Computed values

formula; symmetry; system; functional; remark; result; measured
ZrWAl6; #123; -; PBEsol; without LO-TO splitting; ω_max(Γ) 367 cm^-1; -
HfTiBr8; P2; -; PBE+D3(BJ); -; "ρ_calc 4.667 g/cc; average nearest-neighbor distance 2.478 Å; unit-cell edge length a 6.393 Å; length of lattice vector b 7.706 Å; unit cell dimension c 6.569 Å; cell angle beta (conventional cell) 107.9 deg"; -
CdSb2Se4; R-3m; -; r2SCAN+rVV10; -; volume 26.0 Å3/atom; -
ZrTaNb2Co2; #42; -; r2SCAN; -; magnetization M 0.00 Bohr magnetons per atom; -
K3Au3As2; #164; -; HSE06; -; theoretical E_gap 2.10 eV; -
GeBr2; #58; -; optB86b-vdW; -; ρ_calc 4.38 g/cc; -
LiB6C; #38; -; PBE; -; "ρ_calc 2.28 g/cc; decomposition energy (negative if stable) 72 meV atom⁻¹; crystal binding energy relative to isolated atoms 6.05 eV atom⁻¹"; -
Ca2Co3Fe2O10; P1; -; r2SCAN; -; theoretical minimum direct band gap 0.77 eV; -
HgZn2Se2Te; P3m1; -; PBE; -; lowest optical-branch frequency at the BZ center (negative for an imaginary mode) 27.29 cm^-1; -
Cs2AgInCl6 double perovskite; #225; -; r2SCAN; -; volume 29.0 Å3/atom; volume 28.68 Å³/atom (213 K, diffraction)
vacancy-ordered double perovskite Rb2PtI6; -; -; HSEsol; -; magnetization M 0.00 Bohr magnetons per atom; -
B2 ScAu; -; -; PBEsol; -; compression modulus 117 GPa; -
HfTe6Cl6; #57; -; r2SCAN, of the electrons alone, at long wavelengths; -; "birefringence Δn 0.822; refr. index 2.685"; -
Ca8Ni; #225; -; PBE; -; ΔHf -0.04 eV atom⁻¹; -
InP: InP with 1 Be, 1 Mg and 2 H added, and 2 In removed, structure 841a49; -; -; PBEsol; -; energy referenced to the starting point -0.40 eV; -
NbTcB; #189; -; r2SCAN; -; ΔHf -0.64 eV atom⁻¹; -
B2 TiNi; #221; -; r2SCAN; -; "ρ_calc 6.63 g/cc; decomposition energy (negative if stable) 71 meV atom⁻¹; crystal binding energy relative to isolated atoms 5.00 eV atom⁻¹; electronic density of states at the Fermi level N(EF) 1.23 per eV per atom"; density 6.45 g/cm³ (austenite, typical value for wire)
MgCd3Zn2O6; P3m1; P3m1 order with 0% unlike pairs; PBE; -; energy difference ΔE with respect to the P3m1 arrangement having 25% dissimilar-atom pairs -1.292 meV atom⁻¹; -
SrCa2Ge2O7; #139; -; r2SCAN; -; "shear elastic modulus 107 GPa; Young's modulus 266 GPa"; -
defect pyrochlore CsTaTeO6; #74; -; r2SCAN; -; "ρ_calc 6.49 g/cc; crystal binding energy relative to isolated atoms 5.28 eV atom⁻¹"; -
fluorite-type LaH2; Fm-3m; -; LDA; -; "density of states N(E) averaged over approximately EF ± 0.2 eV 0.312 states/eV per atom; Fermi velocity averaged over the Fermi surface 5.149 10⁵ m/s; isotropic shear modulus μ (Hill approximation) 32.76 GPa; aggregate Young's modulus Y (VRH) 85.02 GPa; C11 94.87 GPa; C12 57.59 GPa"; -
BaPd3P; #129; -; r2SCAN, from the optical spectrum; -; free-carrier plasma frequency ωp 2.96 eV; -
CeThO4; I41/amd; -; r2SCAN; -; volume 14.0 Å3/atom; -
YBiCr2O6; #146; +3.6% biaxial strain in the (0001) plane; HSE03; -; theoretical E_gap 2.54 eV; -